Experimental results

When MgCO3 (R-3c, hexagonal axes, Z = 6, diffraction) is measured, the cell volume is 279.1 Å³, or 9.30 Å³ per atom.
Researchers measured VN (NaCl type, Fm-3m, Z = 4) and found that its cell volume is 70.75 Å³, or 8.84 Å³ per atom.
When PbAlBO4 (Pnma, Z = 4, 295 K, powder neutron diffraction) is measured, the cell volume is 317.2 Å³, or 11.33 Å³ per atom.
When BaTe3 (P-421m, Z = 2) is measured, the cell volume is 277.5 Å³, or 34.69 Å³ per atom.
When Na2CrNiF7 (Imma, Z = 4, diffraction) is measured, the cell volume is 544.5 Å³, or 12.37 Å³ per atom.
Researchers measured PH8C2N5O4 (Fdd2, 320 atoms per cell, 120 K, diffraction) and found that its cell volume is 3007 Å³, or 9.40 Å³ per atom.
Researchers measured SbPt (P63/mmc, Z = 2, diffraction) and found that its cell volume is 80.83 Å³, or 20.21 Å³ per atom.
Researchers measured V3Rh (Pm-3n, Z = 2, diffraction) and found that its cell volume is 108.3 Å³, or 13.54 Å³ per atom.